Computed values

Fe4Co3Ir (Im-3m, #229) (double counting: fixed, kelvin: 600) was studied in PBEsol+DMFT at 600 K with a fixed double counting, paramagnetic, where its DMFT bandgap Eg in the PM phase equals 0.0 eV, its DMFT long-time local moment along one axis in the paramagnetic state, maximum over sites equals 2.5 μB and its largest DMFT instantaneous on-site magnetic moment (z component) equals 2.75 μB.
Within r2SCAN, In2WN4 (Fd-3m) is found to have a calculated energy gap of 1.96 eV.
Within r2SCAN+rVV10, Cu4ZrTe4 (P-43m, #215) is found to have a total magnetic moment per atom of 0.00 μ_B/atom.
As measured, RbBiF6 (R-3) has a volume of 16.93 Å³/atom (diffraction). Within HSE06, RbBiF6 (Fm-3m, #225) is found to have a cell volume per atom of 27.9 Å^3/atom.
Ba3Sn2 (P43212) (+0.5% uniaxial strain along [001]) was studied in r2SCAN, where its calculated lowest direct bandgap equals 0.798 eV.
Experimentally, unstrained Hf (P63/mmc) has a volume of 22.35 Å³/atom (diffraction). α-Hf (under biaxial strain of +2% in the (0001) plane) was studied in PBEsol, where its cell volume per atom equals 22.2 Å^3/atom.
GdZnAlGe2 (P3m1, #156) was studied in r2SCAN, where its cell volume per atom equals 20.7 Å^3/atom.
AsF5 (P63/mmc, #194) was studied in r2SCAN+D4, where its calculated density equals 3.32 g/cc and its energy above the convex hull of competing phases equals -226 meV/atom.
Within r2SCAN, BiMnRuO6 (P42nm, #102) is found to have a total magnetic moment per atom of 0.00 μ_B/atom.
Measurements on SmFeO3 (Pnma) find a density of 7.26 g/cm³ (orthorhombic). Within HSE06, orthoferrite SmFeO3 is found to have a calculated density of 7.27 g/cc and an energy above the convex hull of competing phases of -5 meV/atom.
Al2S3 (R-3c, #167) was studied in LDA, where its CBM effective mass equals 0.44 m0.
Within optB86b-vdW, Rh4SbTe7 (R3, #146) is found to have a total magnetic moment per atom of 0.00 μ_B/atom.
Within PBEsol, Li2CN2 (I4/mmm, #139) (+3.6% [100]/[001] shear strain) is found to have an average nearest-neighbour interatomic distance of 1.563 angstrom, a min. N–1NN distance of 1.235 angstrom and a d_max from N to its first coordination shell of 1.235 angstrom.
Within r2SCAN+rVV10 with independent particles and HSE06's gap, at 589 nm, Cs2PdI4 (P4/mmm, #123) is found to have a refractive-index anisotropy Δn at 589 nm (when below the direct energy gap) of 0.419 and a n at 589 nm (for ħω < direct Eg) of 2.04.
SmNi3Sn2 (P-62m, #189) was studied in PBE, where its bulk elastic modulus equals 104 GPa.
As measured, unstrained GaAs (F-43m) has a band gap of 1.43 eV (bulk). Within r2SCAN, zinc-blende GaAs (F-43m, #216) (uniaxial strain ∥ [110]: -1%) is found to have a calculated lowest direct bandgap of 0.923 eV.